r2SCAN+U+rVV10 run on HfV2O7 in Pa-3, #205 finished: net magnetic moment μ = 0.0 μB/atom
r2SCAN meta-GGA run on Hf4Mn3Zn6 in R-3m finished: formation energy from the elements = -0.2 eV atom⁻¹
r2SCAN meta-GGA run on CaAg2Al in Pnma finished: Fermi velocity (RMS average) = 5.26 10⁵ m/s, a-axis plasma frequency = 2.23 eV, b-axis plasma energy ħω_p = 4.21 eV, intraband plasma frequency for c-axis polarisation = 3.22 eV
r2SCAN+rVV10 with HSE06 band edges run on As2SO6 in P21212, #18, F at the O position, 4c position, (x, y, z) = (0.09, 0.24, 0.87), growth chemical potentials minimizing the defect's E_form (remark: further charges may be stable) finished: E_form (EF at midgap) = 1.58 eV
r2SCAN meta-GGA run on Ca2MnPt3Si4 in P-4m2 finished: Vzz(Ca) = 1.19 ×10²¹ V/m², EFG asymmetry (Ca) = 0.21, absolute value of eQV_zz/h at the calcium nucleus = 1.17 MHz, maximum calcium nuclear quadrupole resonance (NQR) frequency = 0.250 MHz, Vzz(Mn) = 1.27 ×10²¹ V/m²
r2SCAN shifted to the HSE06 gap run on Na4In3GaO8 in R-3m, #166 finished: threshold energy for direct absorption of 1 per micrometer = 4.23 eV, calculated absorption onset energy minus bandgap = 0.48 eV, threshold energy for direct absorption of 10 per micrometer = 4.71 eV, coefficient of direct absorption for 589 nm light = 0.00 per μm, limiting efficiency of a 0.5-micrometre-thick solar cell based on the direct absorption spectrum = 0.0 %
mBEEF run on TiAlO3 in R-3, #148, +0.5% biaxial strain parallel to (0001) finished: net magnetic moment μ = 0.2 μB/atom
r2SCAN meta-GGA run on RbF in Pm-3m, #221 finished: atomic volume = 19 A^3/atom [measured: RbF (Fm-3m): volume 22.43 Å³/atom (diffraction)]
HSE06 hybrid DFT run on Pb4STe3 in C2/m finished: calculated Eg (direct) = 1.135 eV
HSE06 + SOC run on CsSbClF3 in I-42m, #121, p-type conduction finished: 600 K Seebeck coefficient when doped to 1e+18 carriers per cubic centimeter = 674 μV/K, 600 K Seebeck coefficient when doped to 1e+19 carriers per cubic centimeter = 476 μV/K, 600 K Seebeck coefficient when doped to 1e+20 carriers per cubic centimeter = 276 μV/K, 600 K Seebeck coefficient when doped to 1e+21 carriers per cubic centimeter = 70 μV/K
derived from the RPA on the spins' coupling (on r2SCAN+U's orbitals) run on FeNbO4 in C2/m, #12 finished: RPA stabilisation of the most favourable antiparallel state with respect to the ferromagnet = 81 meV per magnetic atom
r2SCAN+rVV10 run on La4BiAsSe2 in P2/m, #10 finished: absolute value of eQV_zz/h at the arsenic nucleus = 8.14 MHz, maximum arsenic nuclear quadrupole resonance (NQR) frequency = 4.07 MHz
r2SCAN meta-GGA run on Ir in R-3m finished: N(E) within ~0.2 eV of EF = 1.039 states/eV per atom, ⟨vF⟩ = 5.502 10⁵ m/s, Hill shear modulus = 184.4 GPa, Hill-averaged Young's modulus = 475.6 GPa, total energy with respect to the face-centered cubic phase = 60.57 meV atom⁻¹, Voigt-Reuss-Hill Poisson ratio ν_VRH = 0.289 [measured: Ir (Fm-3m): shear modulus 214 GPa; Ir (fcc, Fm-3m): Young's modulus 515 GPa, Poisson's ratio 0.26 (298 K, annealed)]
GGA-PBEsol run on zeta-FeZn13, -1.2% biaxial strain parallel to (001) (remark: doubtful) finished: strain energy per atom = 2.428 meV atom⁻¹
N12-SX run on MgHg2Zn3Te6 in P3m1 finished: calculated band gap = 1.1 eV
r2SCAN meta-GGA run on Pd5CuBi2 in Pmma, #51 finished: DOS at the Fermi level = 0.49 per eV per atom